First-principles data

In2SnTe in No. 122 by r²SCAN + spin-orbit coupling => r2SCAN band gap with spin-orbit coupling 0.00 eV
AlInGa2As3Sb in No. 38, biaxially strained by +3% in the (001) plane by DFT-PBEsol (remark: without LO-TO splitting) => highest-frequency Γ mode without LO–TO splitting 305 cm-1
GeF3 in Pm-3m by DFT-r2SCAN => majority-minus-minority spin polarisation of the current 0.00 %, ħω_p (minimum over directions) 4.11 eV, max. eigenvalue of the ωp tensor 4.11 eV, bulk resistivity times mean free path, ρ0λ 24.7 10⁻¹⁶ Ω m², product of bulk resistivity and mean free path along the most favourable axis 24.7 10⁻¹⁶ Ω m², ρ × λ (worst-case axis) 24.7 10⁻¹⁶ Ω m²
SrSn5Te6 in No. 12 by PET-OMat-S (machine-learned potential) => min. optical phonon freq. at Γ (imag. as negative) -34.64 cm-1
LuBiO4 in No. 125 by B3LYP => formation energy -2.1 eV per atom
Cd2SnAs2 in No. 164, (0001) facet by r²SCAN+rVV10 => γ_surf 0.5 J/m²
Li3BN2 (lithium boronitride) in No. 136 by DFT-HSE06 (remark: without LO-TO splitting) => highest-frequency Γ mode without LO–TO splitting 1733 cm-1
Gd on ZnTe(110) by r²SCAN with HSE06 band edges (remark: this method failed a lab check: a barrier's change between two contacts on one III–V crystal; this method failed a lab check: a barrier's change between two nitrides or other such compounds on Si or Ge; 4f levels left out) => Ec − EF at the interface 0.70 eV, EF − Ev at the interface 1.26 eV
AlSnIrO6 in No. 163, 119Sn Mössbauer resonance by DFT-r2SCAN => Sn isomer shift relative to CaSnO3 or SnO2 0.17 mm/s, tin quadrupole splitting Δ 0.20 mm/s, principal EFG component Vzz at the Sn site -2.37 ×10²¹ V/m², asymmetry parameter of the electric field gradient at Sn 0.00
CuZnAuSiTe4 in No. 82 by DFT-HSE06 => computed energy band gap 1.1 eV
BaIrSi in No. 64 by DFT-r2SCAN => worst-axis ρ0λ 156 ×10⁻¹⁶ Ω m²
SrBr2(110) covered by Zr2Se(100) by r²SCAN+rVV10 with HSE06 band edges (remark: this method failed a lab check: a barrier's change between two metals on one substrate) => Ec − EF at the interface 1.31 eV, EF − Ev at the interface 4.20 eV
Na4Al3GaP4H4 in No. 8 by DFT-r2SCAN => D_calc 2.239 g/cm3, ⟨dNN⟩ 2.011 angstrom, lattice constant a 22.44 angstrom, unit-cell edge length b 3.849 angstrom, c lattice constant 6.664 angstrom, β angle of the conventional unit cell 107.3 °
Mn2SiO4 (dimanganese silicate) in No. 62 by vdW-DF3-opt2 => lattice constant a 10.488 angstrom, unit-cell edge length b 6.243 angstrom, c lattice constant 4.903 angstrom; vs experiment: a = 10.599, b = 6.253, c = 4.901 Å (neutron powder diffraction, on the paper's own axes)
CaYCuSe3 in Cmcm, holes by HSE06 + spin-orbit coupling => (PF/τ)_max (300 K) 5.1 ×10¹⁰ W/(m K² s), (PF/τ)_max (600 K) 16 ×10¹⁰ W/(m K² s), (PF/τ)_max (900 K) 27 ×10¹⁰ W/(m K² s)
PrGaO3 (praseodymium orthogallate) in No. 167 by DFT-HSE06 => BTE-calculated κ_latt in the direction of easiest heat flow at 300 K (DFT-HSE06) 2.90 W/(m K)
SrPdIn in No. 62 by DFT-r2SCAN => phonon cutoff frequency 152 cm-1, average phonon frequency 99 cm-1, Debye temperature θD from the average phonon frequency 190 K, largest gap in the vibrational density of states (VDOS) 0 cm-1, zero-point vibrational energy (ZPVE) 18.4 meV atom⁻¹, specific isochoric heat capacity cv at T = 298 K 0.237 kJ/(kg K)
BaPd2Sn in P63/mmc by DFT-r2SCAN => bulk modulus 59 GPa
Sr2NiRuO6 in No. 87 by r²SCAN+U => Sr 4d partial density of states at the Fermi level per eV per Sr atom 0.073, Ni 3d partial density of states at the Fermi level per eV per Ni atom 0.087, Ru 4d partial density of states at the Fermi level per eV per Ru atom 1.77, O 2p partial density of states at the Fermi level per eV per O atom 0.45
FePt2 in No. 141 by DFT-r2SCAN => formation energy -0.3 eV per atom
CeCoSb2 in No. 129, biaxially strained by +0.8% in the (110) plane by PET-OMat-S (machine-learned potential) => cell volume per atom 23 A^3/atom
PdAg2Bi in No. 216 by DFT-r2SCAN => cell volume per atom 19 A^3/atom
Rb3LiU2Se6 in No. 12 by r²SCAN+rVV10 => U 6d partial density of states at the Fermi level per eV per U atom 0.057, U 5f partial density of states at the Fermi level per eV per U atom 0.95, Se 4p partial density of states at the Fermi level per eV per Se atom 0.045
Sc2In4O9 in No. 165 by DFT-r2SCAN => one-dimensional rms displacement of Sc atoms at 298 K 0.065 angstrom, one-dimensional rms displacement of In atoms at 298 K 0.064 angstrom, one-dimensional rms displacement of O atoms at 298 K 0.075 angstrom